With VASP (LDA), we obtain for 20 nm of Si with 4×10²⁰ cm⁻³ P on 1×10¹⁸ cm⁻³ In, after 0.06 s at 1250 °C a sheet resistance of 164 Ω/sq and an active dopant at the surface of 28.0 10¹⁹ cm⁻³. Calculations on potassium permanganate (KMnO₄) [I4₁/a] with r²SCAN+U yield a density of 2.77 g/cm³. Measurements on KMnO4 (Pnma) find a density of 2.703 g/cm³ (293 K). Calculations on Zr₃Ir₂Al [Fd3̄m] with PBEsol, fully quasi-harmonic yield a mean linear thermal expansion at 300 K in the full quasi-harmonic approximation by PBEsol of 8.6 10⁻⁶/K. Calculations on RbLaO2 [R-3m] (at 5 GPa) with PET-OMAD-S (machine-learned potential) yield a volume of 17.9 Å³/atom. In the lab, RbLaO2 (R-3m) at ambient pressure shows a volume of 19.82 Å³/atom (diffraction). With r2SCAN, we obtain for BaSrSi₂O₆ [P2₁] a density of 4.13 g/cm³, an energy above competing phases of 36 meV/atom and a cohesive energy of 6.24 eV/atom. With the Bethe-Salpeter equation (on r²SCAN's bands, from G0W0's gap), we obtain for K₂Al₂As₂O₇ [R3̄m] (gap: G0W0) a computed photon energy of the first bright exciton (counted from G0W0's gap) of 5.87 eV. Calculations on Ti2NbAu [P42/mmc] with r²SCAN+rVV10 yield a lowest plasma frequency of any direction of 2.67 eV, a highest plasma frequency of any direction of 3.31 eV, a root-mean-square Fermi velocity of 3.13 10⁵ m/s, a resistivity times mean free path of 17.3 10⁻¹⁶ Ω m², a resistivity times mean free path, along the best axis of 15.5 10⁻¹⁶ Ω m² and a resistivity times mean free path, along the worst axis of 22.3 10⁻¹⁶ Ω m². With r²SCAN+rVV10, we obtain for Cs₃HgCl₅ [P222₁] a density of 4.38 g/cm³, an energy above competing phases of 61 meV/atom and a cohesive energy of 2.89 eV/atom. With r²SCAN+rVV10, we obtain for a sheet of alpha-tin selenide [Pnma] (3L) a computed smallest direct gap of 1.178 eV. When bulk SnSe (orthorhombic, Pnma) is measured, the smallest direct gap is 1.2 eV (300 K). Calculations on TlAgMn₂Te₄ [Imma] with r²SCAN+rVV10 yield a volume of 26.1 Å³/atom. Calculations on Rh₇Ga₈ [I4/mmm] with r2SCAN yield a formation energy of -0.65 eV/atom. Calculations on Ruddlesden–Popper Sr3V2O7 [I4/mmm] with r²SCAN+U yield a density of 5.24 g/cm³ and an energy above competing phases of 9 meV/atom.